Calculated properties

| Compound | Symmetry | Case | Theory | Remark | Result | lab value |
|---|---|---|---|---|---|---|
| AlAu$_{3}$ | Immm | - | r2SCAN meta-GGA | - | (ρλ)_max (worst transport axis) 18.7 ×10⁻¹⁶ Ω m² | - |
| V$_{2}$BaF$_{6}$ (10$\bar{1}$1) surface | P$\bar{3}$1m | 14.3 Å thick | PBEsol+DMFT | not the ground state | largest persistent d-electron local moment in the paramagnet 2.970 μ_B; largest instantaneous d-shell moment m$_{inst}$ 3.004 μ_B | - |
| AgAl2 | P4/nmm | - | r2SCAN meta-GGA | - | Bader partial charge averaged over Ag sites -0.43 e; Bader partial charge averaged over Al sites 0.22 e | - |
| ScRbS$_{2}$ | R$\bar{3}$m | - | the RPA on formation and cohesion (on r2SCAN's orbitals) | - | ΔE$_{f}$^RPA -2.01 eV atom⁻¹ | - |
| AlNi$_{5}$Se$_{2}$ | I4/mmm | - | r2SCAN+rVV10 | - | G 39.4 GPa; E 96.7 GPa; Poisson's ratio 0.23; ρ 6.90 g/cm^3; bulk modulus (K) 51.9 GPa; universal anisotropy 2.2 | - |
| Ta4FeSiB2 | I4/mcm | - | r2SCAN meta-GGA | - | formation enthalpy -0.69 eV atom⁻¹ | - |
| gamma2-Al$_{8}$Cr$_{5}$ | - | - | r2SCAN meta-GGA | - | C11 176 GPa; C12 44.2 GPa; C13 53.3 GPa; C33 174 GPa; C44 62.4 GPa; C14 1.7 GPa | - |
| beta-gallium(III) oxide | C2/m | (Si$_{\mathrm{Ga}}$–Va$_{\mathrm{O}}$) defect complex | HSE06 hybrid DFT | shallow levels aren't counted | minimum stable charge 1 e | - |
| L12 Co$_{3}$Ta | - | Sn$_{\mathrm{Co}}$, 1 in every 24 substituted | r2SCAN+rVV10 | - | energy of substitution 0.93 eV | - |
| barium hexafluoroplumbate | R$\bar{3}$m | keeping the BaMoF$_{6}$ lattice | HSE06 hybrid DFT | - | calculated E$_{g}$^dir 5.560 eV | - |
| PdCuAg$_{2}$Cl$_{6}$ | P1 | - | r2SCAN+U+rVV10 | - | volume per atom 22.4 A^3/atom | - |
| Zn$_{2}$Sr$_{3}$Ba$_{2}$ | Cmmm | - | r2SCAN meta-GGA | - | Ba-5d N(E$_{F}$) per eV per Ba atom 1.09; Sr-4d N(E$_{F}$) per eV per Sr atom 1.00; Zn-3d N(E$_{F}$) per eV per Zn atom 0.007 | - |
| Ba2CrTiO6 | I4/mmm | - | HSE06 hybrid DFT | - | calculated VBM–CBM gap 1.37 eV | - |
| Ti$_{5}$S$_{8}$ | Cm | - | r2SCAN+rVV10 | - | E$_{exf}$ 22.3 meV/Å²; E$_{exfoliation}$ 35 meV per atom; exfoliation energy relative to a lower-energy bulk stacking 22.7 meV/Å²; monolayer density of states at the Fermi level 0.44 per eV per atom; electrostatic potential step across the monolayer 0.12 eV | - |
| ScCu$_{3}$O$_{6}$ | Cmmm | - | r2SCAN meta-GGA | - | bulk-to-shear modulus ratio 2.43; longitudinal acoustic velocity 7.45 km/s; transverse elastic wave velocity v$_{t}$ 3.84 km/s; Debye velocity 4.30 km/s; θ$_{D}$ 591 K; minimal lattice thermal conductivity (k$_{min}$) 1.8 W/m-K | - |
| Ga$_{2}$CuLiSe$_{2}$S$_{2}$ | C2 | +2.4% biaxial strain parallel to (010) | HSE06 hybrid DFT | - | minimum optical phonon frequency ω$_{min}$ at the Γ point (imaginary modes negative) 72.76 cm⁻¹ | - |
| O'3-sodium nickel oxide | - | - | PBEsol, at 300 K with vibrations, on the crystal relaxed again in that | - | volume per atom 9.9 A^3/atom | volume 9.98 Å³/atom (diffraction) |
| Rb$_{2}$Pu$_{3}$O$_{14}$Te$_{2}$ | P$\bar{1}$ | - | r2SCAN meta-GGA | - | magnetisation μ$_{0M}$ 0.062 T | - |
| InAuSr | Pnma | - | r2SCAN meta-GGA | without LO-TO splitting | highest optical phonon frequency at Γ 145 cm⁻¹ | - |
| Ta(110) bonded to FeB-type TiSi(210) | - | - | r2SCAN+rVV10 | this method failed its lab check | work of separation W$_{sep}$ 3.99 J/m^2; adhesion energy W$_{ad}$ (capped at twice the metal's surface energy) 3.99 J/m^2; angle of contact 67 ° | - |
| AgY$_{5}$Te$_{4}$ | I4/m | - | r2SCAN+rVV10 | - | hyperbolic window width 0.00 eV; absorptive part ε$_{2}$ of the interband dielectric function averaged from 800 to 2500 nm 26 | - |
| Zn$_{2}$HgMgTe$_{4}$ | P$\bar{4}$m2 | - | r2SCAN meta-GGA | - | volume per atom 31.5 A^3/atom | - |
| WCdMg$_{2}$O$_{6}$ | R3 | - | r2SCAN+U, scaled to measurement | - | Mn²⁺ emission energy (r2SCAN+U) 1.65 eV | - |
| Co$_{4}$TaB$_{2}$ | Cmmm | - | r2SCAN meta-GGA | - | magnetic moment per atom 0.78 μ_B/atom | - |